TaRb₃S₄ [Pnma], window: 120 400 by r2SCAN+rVV10 (remark: with a line 93% as strong at 177 cm⁻¹) → strongest Raman line between 120 and 400 cm⁻¹ 185 cm⁻¹
Sn₇Au₄Pt₃ [R3̄m] by r2SCAN+rVV10 → energy of formation -0.31 eV/atom
In₃BN₄ [P4̄3m] by PBEsol → volume 12.4 Å³/atom
SrCdTe₂O₆ [P1] by r2SCAN → net moment 0.00 μB/atom
YNiSi2 [Cmcm] by r2SCAN → volume 16.1 Å³/atom
BiSbTe₃, atomically thin sheet by HSE06 → calculated band gap 1.21 eV
MnLiO₂ [Imma] by r2SCAN+U → largest atomic moment 3.70 μB, magnetisation 0.05 T, size of the spin polarisation at Fermi level 43 %, lead of parallel spins over the best other order -16 meV per magnetic atom; vs measured: MnLiO2 (Pmmn): ordered moment 3.69 μB (for Mn, 11 K, neutron powder diffraction)
BiPbRh₂Cs [I4mm] by r2SCAN → calculated band gap 0.00 eV